First-principles data

Q: What does DFT (r2SCAN) give for La7Sc (Fm-3m)?
A: The calculated electronic band gap is 0.00 eV.

Task: estimate the hybrid DFT (HSE06) result for Rb2ZnSe2 (Ibam).
Answer: calculated electronic band gap 3.16 eV

In the lab, unstrained Cu2ZnSiTe4 (tetragonal, I-42m) shows a band gap of 1.47 eV.
Task: estimate the GW (G₀W₀@r²SCAN) result for stannite-type Cu2ZnSiTe4 (+1.5% (110) biaxial strain).
Answer: calculated electronic band gap 0.75 eV

Q: What does hybrid DFT (HSE06) give for LaRhIr2 (R-3m)?
A: The calculated electronic band gap is 0.00 eV.

Q: What does hybrid DFT (HSE06) give for IrNi3SiGe (P-6m2)?
A: The calculated electronic band gap is 0.00 eV.

Task: estimate the DFT (r2SCAN) result for Na2TlCdF8 (Pmmm).
Answer: calculated electronic band gap 0.00 eV

As measured, BaMoO4 (I41/a) has an optical gap of 4.47 eV (scheelite, powder, ball-milled 30 min at 850 rpm, crystallite size 27 nm, UV-Vis absorption).
Task: estimate the B3LYP result for scheelite-type BaMoO4 (I41/a).
Answer: calculated electronic band gap 5.93 eV

Q: What does hybrid DFT (HSE06) give for Pb3HgSnS5 (R3m)?
A: The calculated electronic band gap is 0.75 eV.

Task: estimate the hybrid DFT (HSE06) result for Ni3Sb2 (Ibam).
Answer: calculated electronic band gap 0.00 eV

Task: estimate the hybrid DFT (HSE06) result for Ba3SrTa2O9 (P-3m1) (-2% (0001) biaxial strain).
Answer: calculated electronic band gap 4.95 eV

In experiments on NiMn (L1_0, P4/mmm), the band gap is 0 eV (a metal, no gap).
Task: estimate the WC result for NiMn (P4/mmm).
Answer: calculated electronic band gap 0.00 eV

Q: What does evGW0@r²SCAN give for BeCd3S4 (P-43m)?
A: The calculated electronic band gap is 3.00 eV.

In experiments on Ti3S (phase not stated), the band gap is 0 eV (metallic, no gap).
Q: What does hybrid DFT (HSE06) give for Ti3S (R-3c)?
A: The calculated electronic band gap is 0.00 eV.

Q: What does hybrid DFT (HSE06) give for FeF4 (P212121)?
A: The calculated electronic band gap is 3.15 eV.

Task: estimate the BLYP result for Ba3Sr5Ti8O24 (P4/mmm) (+3% (110) biaxial strain).
Answer: calculated electronic band gap 1.84 eV

Task: estimate the r²SCAN+rVV10 result for KLiPbS2 (C2/m).
Answer: calculated electronic band gap 2.11 eV

Q: What does PBEsol+U give for Lu9ZnGa2 (Cmmm)?
A: The calculated electronic band gap is 0.00 eV.

In experiments on PtS2 (P-3m1), the band gap is 0.95 eV (layer-type structure).
Task: estimate the hybrid DFT (HSE06) result for PtS2 (P21/c).
Answer: calculated electronic band gap 2.40 eV

Q: What does HSE06+D3 give for HfSnS4 (P3m1) (+1.5% uniaxial strain parallel to [1-100])?
A: The calculated electronic band gap is 2.04 eV.

When Fe2B2O5 (P-1) is measured, the band gap is 3.6 eV (absorption edge from diffuse reflectance).
Task: estimate the r²SCAN with its own U and V result for Fe2B2O5 (P-1) (on the r2SCAN+U structure).
Answer: calculated electronic band gap 4.62 eV

Task: estimate the evGW0@r²SCAN result for Ga4AlInN6 (Cmmm) (-0.8% uniaxial strain parallel to [001]).
Answer: calculated electronic band gap 1.31 eV

Q: What does SOGGA give for Nb3W4Mo (I4/mmm) (P = 10 GPa)?
A: The calculated electronic band gap is 0.00 eV.

Task: estimate the hybrid DFT (HSE06) result for Ba8PN3Br4 (R-3m).
Answer: calculated electronic band gap 1.86 eV

Q: What does HSE12s give for SrAu2ZnGa (I-4m2)?
A: The calculated electronic band gap is 0.00 eV.

Task: estimate the hybrid DFT (HSE06) result for CuCoCrO4 (P4122).
Answer: calculated electronic band gap 2.18 eV

Q: What does DFT (r2SCAN) give for VS2 (I-4m2)?
A: The calculated electronic band gap is 0.00 eV.

When unstrained CdS (phase not stated) is measured, the band gap is 2.43 eV (298 K, direct, bulk value).
Q: What does hybrid DFT (HSE06) give for CdS (P42/mnm) (-3.6% [110] uniaxial strain, lateral dimensions fixed)?
A: The calculated electronic band gap is 2.02 eV.

Q: What does hybrid DFT (HSE06) give for CsRbBr2 (P4/mmm)?
A: The calculated electronic band gap is 5.43 eV.

Task: estimate the hybrid DFT (HSE06) result for C12H18N8O6 (P-1).
Answer: calculated electronic band gap 3.98 eV

Measurements on NiI2 (R-3m) find an optical gap of 1.25 eV (charge-transfer gap).
Q: What does revPBE give for CdCl2-type NiI2 (remark: it relaxed far from the starting structure)?
A: The calculated electronic band gap is 0.54 eV.

Task: estimate the hybrid DFT (HSE06) result for K3(BF4)F2 (Cmc21).
Answer: calculated electronic band gap 7.79 eV

Task: estimate the DFT (LDA) result for KAlSbH (R3m).
Answer: calculated electronic band gap 1.68 eV